DFT results

Crystal	Symmetry	System	experiment	Method	Result
Ag$_{2}$CdSnTe$_{4}$	I-42m	(001) facet, half a layer of Ag termination above 2 Te	-	r2SCAN+rVV10	surface energy 0.31 J/m²
Ni$_{7}$Pt$_{2}$Cu	P-1	-	-	DFT-r2SCAN	elastic constant (C11) 340 GPa; elastic constant (C12) 115 GPa; elastic constant (C13) 158 GPa; elastic constant (C22) 338 GPa; elastic constant (C23) 127 GPa; elastic constant (C33) 332 GPa
LiNbO3-type LiOsO3	R3c	-	-	DFT-r2SCAN	energy above hull 0.0 meV/atom; cohesive energy 5.16 eV/atom; density 8.33 g/cm³; formation energy with spin-orbit coupling -1.523 eV/atom
CuS$_{2}$O$_{7}$	P-1	-	-	r2SCAN shifted to the HSE06 gap	onset of direct absorption at 1 per μm 4.26 eV; calculated onset above band gap 0.01 eV; onset of direct absorption at 10 per μm 4.90 eV; direct absorption at 589 nm 0.00 per μm; efficiency of an ideal solar cell 0.5 μm thick by direct absorption 0.0 %
Rb3AgF8	P63mc	-	-	DFT-r2SCAN	net magnetic moment 0.00 μB per atom
Mn3O2F4	C2/m	-	-	r2SCAN+U shifted to the HSE06 gap	refractive index at 589 nm (along b) 1.70; refractive index at 589 nm (at 40° from a) 2.29; refractive index at 589 nm (at 20° from c) 2.66
BaGa$_{2}$SiS$_{6}$	P1	-	-	Meep, on r2SCAN+rVV10 with the gap of HSE06	wire-grid extinction ratio at 193 nm 34.4 dB; wire-grid transmittance at 193 nm 20 %
Hf$_{2}$CO	I4$_{1}$/amd	-	-	SevenNet-l3i5 (machine-learned potential)	shear modulus (Hill average) 110.8 GPa; Young's modulus (Hill average) 291.3 GPa; elastic constant C11 509.6 GPa; elastic constant C12 188.4 GPa; elastic constant C13 137.0 GPa; elastic constant C33 429.3 GPa
Y$_{6}$TaO$_{12}$	R-3	-	-	DFT-r2SCAN	elastic constant (C11) 268 GPa; elastic constant (C12) 126 GPa; elastic constant (C13) 99.7 GPa; elastic constant (C33) 279 GPa; elastic constant (C44) 80.4 GPa; elastic constant (C14) -2.5 GPa
Ti$_{3}$CrAl$_{2}$	Cmmm	-	-	DFT-r2SCAN	calculated band gap 0.00 eV
Mo$_{2}$Ga$_{2}$C	P6$_{3}$/mmc	-	band gap = 0 eV (metallic, no gap)	r2SCAN+DMFT at 600 K with a fixed double counting, paramagnetic	paramagnet's gap by DMFT 0.0 eV; mass enhancement by DMFT 1.10; electronic heat capacity coefficient γ by DMFT, per formula unit 4.7 mJ/(mol K²); instantaneous local moment by DMFT 1.74 μB; lasting local moment by DMFT 0.09 μB
Li$_{2}$CoW$_{2}$O$_{8}$	P-1	-	-	r2SCAN+U	mean on site force constant (Li) 54 N/m; mean on site force constant (Co) 160 N/m; mean on site force constant (W) 800 N/m; mean on site force constant (O) 263 N/m
SrMg$_{3}$Pd	Pm-3m	-	-	DFT-r2SCAN	interband ε2 (3 eV) 8.0; interband ε2 (5 eV) 2.4
La$_{2}$Pd$_{6}$Au	P-3m1	-	-	DFT-r2SCAN	plasma frequency 2.86 eV; rms Fermi velocity 5.08 ×10⁵ m/s; resistivity times mean free path 30.9 ×10⁻¹⁶ Ω m²; lowest plasma frequency 2.30 eV; highest plasma frequency 3.72 eV; resistivity times mean free path along best axis 18.1 ×10⁻¹⁶ Ω m²
Fe$_{4}$CoNi$_{7}$	P-1	-	-	DFT-r2SCAN	electrons per atom (filled shells, Fe 3d) 6.7; band centre from the Fermi level (filled shells, Fe 3d) -3.30 eV; electrons per atom (filled shells, Co 3d) 7.7; band centre from the Fermi level (filled shells, Co 3d) -2.88 eV; electrons per atom (filled shells, Ni 3d) 8.8; band centre from the Fermi level (filled shells, Ni 3d) -2.38 eV
ScAuZn$_{11}$	C2/m	-	-	DFT-r2SCAN	plasma frequency 5.56 eV; rms Fermi velocity 8.37 ×10⁵ m/s; resistivity times mean free path 14.1 ×10⁻¹⁶ Ω m²; lowest plasma frequency 4.98 eV; highest plasma frequency 6.41 eV; resistivity times mean free path along best axis 11.3 ×10⁻¹⁶ Ω m²